zircon-type ScPO₄ (I4₁/amd, No. 141); r2SCAN, at 300 K with vibrations; r2SCAN volume at 300 K including vibrational effects 10.59 A^3/atom [measured: volume 10.43 Å³/atom (diffraction)]
anti-K2NiF4-type Ca₄As₂O; r2SCAN, at 300 K with vibrations; r2SCAN volume at 300 K including vibrational effects 22.98 A^3/atom
BaBiO2Cl (Cmcm); r2SCAN, at 300 K with vibrations; r2SCAN volume at 300 K including vibrational effects 22.55 A^3/atom
Tc₂ZrPa (Fm3̄m, No. 225); r2SCAN, at 300 K with vibrations; r2SCAN volume at 300 K including vibrational effects 19.00 A^3/atom
Al₂Ga₃SiSb₄ (C2, No. 5); r2SCAN, at 300 K with vibrations; r2SCAN volume at 300 K including vibrational effects 27.80 A^3/atom
NiSi₂P₃ (Imm2, No. 44); r2SCAN, at 300 K with vibrations; r2SCAN volume at 300 K including vibrational effects 17.26 A^3/atom
InNa₃P₂ (P2₁/c, No. 14); r2SCAN, at 300 K with vibrations; r2SCAN volume at 300 K including vibrational effects 22.45 A^3/atom [measured: volume 22.15 Å³/atom (diffraction)]
Mg₂FeC₆N₆ (P3̄1m, No. 162); r2SCAN, at 300 K with vibrations; r2SCAN volume at 300 K including vibrational effects 13.25 A^3/atom
wurtzite MgS (P6₃mc, No. 186); r2SCAN, at 300 K with vibrations; r2SCAN volume at 300 K including vibrational effects 22.87 A^3/atom [measured: MgS (Fm-3m): volume 17.61 Å³/atom (diffraction)]